formula; symmetry; system; theory; result; experimental value
cubic K2TaSbO6; Fm-3m, #225; compare: mixture; LDA against the same mixture; LDA energy relative to the mixture of competing phases -1 meV/atom; -
beta-Si3N4; -; -; r2SCAN; "TD-DFT reflectivity R at λ = 58.4 nm 30.2 %; TD-DFT reflectivity R at λ = 30.4 nm 0.93 %; absorption length at 58.4 nm (TDDFT) 6.2 nm; absorption length at 30.4 nm (TDDFT) 30.3 nm"; -
monoclinic Tb2W2C3; C2/m, #12; -; r2SCAN; enthalpy of formation -0.4 eV per atom; -
trigonal BaMg2In2N4; P-3m1, #164; -; r2SCAN; volume per atom 15 A^3/atom; -
Pd; Fm-3m; -; PBE; "D(E) averaged from about 0.2 eV below to about 0.2 eV above E_F 2.230 states/eV per atom; avg. Fermi velocity v_F 2.754 10⁵ m/s; direction-averaged Drude plasma frequency 7.024 eV; orientation-averaged ρλ product 4.360 10⁻¹⁶ Ω m²"; plasma energy = 5.46 eV (Drude fit by eye to infrared optical constants)
orthorhombic SrScAlO4; Pnma, #62; -; evGW0 from r2SCAN; minimum direct band gap (evGW0) 7.20 eV; -
monoclinic Ir3SbS4; Cc, #9; -; HSE06; calculated direct gap E_g^dir 1.62 eV; -
hexagonal La2Ni2I; P-6m2, #187; -; PBEsol; "density 6.97 g/cc; Fermi-level density of states 0.89 per eV per atom"; -
tetragonal Al2Ge; I4/mcm, #140; -; SCAN; D(E) averaged from about 0.2 eV below to about 0.2 eV above E_F 0.377 states/eV per atom; -
cubic ZnO; F-43m, #216; -; BLYP; volume per atom 13 A^3/atom; ZnO (P63mc): volume = 11.80 Å³/atom (diffraction)
tetragonal Cu2BrCl; P4/nmm, #129; -; r2SCAN+rVV10; enthalpy of formation -0.4 eV per atom; -
tetragonal Li2ZnIn2; I41/amd, #141; -; r2SCAN, for the best-conducting or the mean polarisation; lowest plasmon energy for the most conductive or the average polarisation 2.33 eV; -